Simulation summary

Within r2SCAN meta-GGA, AgCu$_{4}$P$_{3}$O$_{12}$ (C2/c, monoclinic) is found to have a ΔE$_{hull}$ of 10 meV per atom, an E$_{coh}$ per atom of 4.73 eV per atom and a D$_{calc}$ of 4.74 g/cm³.
LiCmOSe (P4/nmm, tetragonal) was studied in r2SCAN meta-GGA, where its principal component of the electric field gradient at the lithium site equals -0.041 ×10²¹ V/m², its η of the EFG at Li equals 0.00, its modulus of the lithium nuclear quadrupole coupling e²Qq/h equals 0.040 MHz, its frequency of the uppermost Li NQR line equals 0.020 MHz, its principal component of the electric field gradient at the oxygen site equals 0.34 ×10²¹ V/m² and its η of the EFG at O equals 0.00.
BeCu$_{2}$SiSe$_{4}$ (I$\bar{4}$2m, tetragonal) was studied in r2SCAN+SOC (remark: The undoped crystal's own electrons and holes change the coefficient by 10 μV/K or more up to 10¹⁸ per cm³ at 900 K, and the second set's often at heavier doping and lower temperature too. Those values hang on the gap, and on giving electrons and holes the same relaxation time. r2SCAN usually makes a gap too narrow. HSE06 gives these bands a gap of 1.63 eV), where its intrinsic electrical conductivity in the a direction divided by the relaxation time at 600 K equals 0.00066 ×10¹⁸ per Ω m s, its intrinsic electrical conductivity in the a direction divided by the relaxation time at 900 K equals 0.030 ×10¹⁸ per Ω m s, its undoped conductivity σ along lattice vector c divided by scattering time τ at 600 K equals 0.00041 ×10¹⁸ per Ω m s and its undoped conductivity σ along lattice vector c divided by scattering time τ at 900 K equals 0.016 ×10¹⁸ per Ω m s.
Within r2SCAN meta-GGA, GaAu$_{2}$AgSc$_{4}$ (R$\bar{3}$m, rhombohedral) is found to have a scandium 3d density of states at the Fermi energy per eV per scandium atom of 0.81, a silver 4d density of states at the Fermi energy per eV per silver atom of 0.054, a gold 5d density of states at the Fermi energy per eV per gold atom of 0.12, a gallium 4s density of states at the Fermi energy per eV per gallium atom of 0.022 and a gallium 4p density of states at the Fermi energy per eV per gallium atom of 0.33.
Ce on Ca's site in SrCaSn (Pnma) (in the growth that favours it most) was studied in r2SCAN with HSE06 band edges (remark: further charges may be stable), where its formation energy with the Fermi level at midgap equals 0.07 eV.
Measurements on HgTe (F-43m) find a volume of 33.50 Å³/atom (diffraction). Within PET-MAD-S 1.6 (machine-learned potential), zinc blende mercury telluride is found to have a cell volume per atom of 35.6 Å³/atom.
Within OFR2, CrIr2Rh (I4/mmm) is found to have a magnetization M of 0.32 Bohr magnetons per atom.
Within HSE06+SOC, HfSc$_{2}$MgN$_{4}$ (P2/m, monoclinic) is found to have an intrinsic carrier concentration at 600 K of 3.2e+16 cm^-3 and an intrinsic carrier concentration at 900 K of 7.1e+17 cm^-3.
Ir$_{3}$RhY$_{2}$P$_{4}$ (P$\bar{4}$m2, tetragonal) was studied in r2SCAN meta-GGA, where its bare Drude plasma energy equals 3.56 eV, its minimum unscreened ħω_p over polarizations equals 2.92 eV, its lowest-energy plasmon equals 20.43 eV, its total solar absorptance of an opaque surface equals 51 %, its fraction of daylight transmitted by a 10-nm-thick film equals 31 % and its hyperbolic window width equals 0.00 eV.
Within PBEsol, with the gap widened to HSE06's, ReO3-type calcium hexafluorozirconate is found to have an electronic dielectric constant with a scissor shift to the HSE06 band gap of 1.8 and a static relative permittivity ε$_{r}$ with the bandgap opened to match HSE06 of 5.7.
Ni$_{2}$Ca$_{5}$ (C2/c, monoclinic) was studied in r2SCAN meta-GGA, where its principal component of the electric field gradient at the nickel site equals -1.94 ×10²¹ V/m², its η of the EFG at Ni equals 0.73, its modulus of the nickel nuclear quadrupole coupling e²Qq/h equals 7.59 MHz and its frequency of the uppermost Ni NQR line equals 4.12 MHz.
YB12 (Fm-3m) was studied in DFT-LDA, where its electronic density of states near the Fermi level (within about 0.4 eV) equals 0.077 states/eV per atom.